Computed values

Task: estimate the GGA-PBE result for LaAuGe (#186) (remark: doubtful).
Answer: density of states within about 0.2 eV of the Fermi energy 0.178 states/eV per atom

Task: estimate the GGA-PBE result for CrB-type calcium monosilicide.
Answer: density of states within about 0.2 eV of the Fermi energy 0.457 states/eV per atom

Q: What does GGA-PBEsol give for FeCoB (#46)?
A: The density of states within about 0.2 eV of the Fermi energy is 0.739 states/eV per atom, the electron spin polarization in an energy window around E_F is -24.52 % and the largest atomic spin magnetic moment is 1.943 μB.

Q: What does PW91 give for CaPd5 (P6/mmm)?
A: The density of states within about 0.2 eV of the Fermi energy is 0.933 states/eV per atom.

Task: estimate the GGA-PBE result for Ti₂O₃ (titanium(III) oxide) (#167) (remark: doubtful).
Answer: density of states within about 0.2 eV of the Fermi energy 0.385 states/eV per atom

Task: estimate the SCAN result for Ag (silver) (#225).
Answer: density of states within about 0.2 eV of the Fermi energy 0.255 states/eV per atom and Fermi velocity averaged over the Fermi surface 14.78 10⁵ m/s

Task: estimate the GGA-PBEsol result for NbTiMo₂ (#65) (on the lattice of NbWMo2).
Answer: density of states within about 0.2 eV of the Fermi energy 1.098 states/eV per atom and Fermi velocity averaged over the Fermi surface 3.954 10⁵ m/s

Q: What does GGA-PBE give for LaRuSi (P4/nmm)?
A: The density of states within about 0.2 eV of the Fermi energy is 0.707 states/eV per atom.

Task: estimate the r²SCAN result for fcc gold (-1% biaxial strain in the (001) plane).
Answer: density of states within about 0.2 eV of the Fermi energy 0.269 states/eV per atom, Fermi velocity averaged over the Fermi surface 14.29 10⁵ m/s, ħω_p (directional average) 9.154 eV, in-plane Drude plasma frequency 9.149 eV, c-axis Drude plasma frequency 9.164 eV and directionally averaged resistivity–mean free path product 8.490 10⁻¹⁶ Ω m²
When unstrained Au (Fm-3m) is measured, the plasma energy is 8.6 eV (Drude fit to optical data), the plasma energy is 9 eV (approximate, Drude plasma energy) and the plasma energy is 9.03 eV (Drude fit by eye to infrared optical constants).

Q: What does WC give for Pb₂SnNbO₆ (#123) (remark: doubtful)?
A: The density of states within about 0.2 eV of the Fermi energy is 0.343 states/eV per atom.

Task: estimate the GGA-PBEsol result for fcc platinum (at 10 GPa).
Answer: density of states within about 0.2 eV of the Fermi energy 1.703 states/eV per atom, Fermi velocity averaged over the Fermi surface 4.510 10⁵ m/s, shear modulus (VRH average) 80.78 GPa, VRH Young's modulus 224.7 GPa, elastic stiffness constant C11 423.1 GPa and elastic stiffness constant C12 302.8 GPa
Measurements on Pt (Fm-3m) at ambient pressure find a shear modulus of 64 GPa (approximate, sample dependent) and a C11 of 348.7 GPa (single crystal, 300 K, inelastic X-ray scattering). Measurements on Pt (cubic, Fm-3m) at ambient pressure find a C12 of 251 GPa (single crystal, 298 K). Measurements on Pt (fcc, Fm-3m) at ambient pressure find a Young's modulus of 171 GPa (293 K, static).

Task: estimate the GGA-PBEsol result for ScCu₂ (#139).
Answer: density of states within about 0.2 eV of the Fermi energy 0.381 states/eV per atom, Fermi velocity averaged over the Fermi surface 5.037 10⁵ m/s, ħω_p (directional average) 4.674 eV, in-plane Drude plasma frequency 4.914 eV, c-axis Drude plasma frequency 4.152 eV and directionally averaged resistivity–mean free path product 13.30 10⁻¹⁶ Ω m²

Task: estimate the vdW-DF-cx result for Mo₃TiN₄ (#221) (on the lattice of Hf3TiN4) (remark: doubtful).
Answer: density of states within about 0.2 eV of the Fermi energy 0.866 states/eV per atom

Q: What does vdW-DF-cx give for C49-titanium disilicide?
A: The density of states within about 0.2 eV of the Fermi energy is 0.266 states/eV per atom.

Q: What does GGA-PBEsol give for Ti₄CN₃ (#123)?
A: The density of states within about 0.2 eV of the Fermi energy is 0.380 states/eV per atom, the shear modulus (VRH average) is 208.1 GPa, the VRH Young's modulus is 504.6 GPa, the elastic stiffness constant C11 is 556.0 GPa, the elastic stiffness constant C12 is 198.3 GPa and the elastic stiffness constant C13 is 124.2 GPa.

Q: What does r²SCAN give for Zr₂MoN (#194)?
A: The density of states within about 0.2 eV of the Fermi energy is 0.964 states/eV per atom.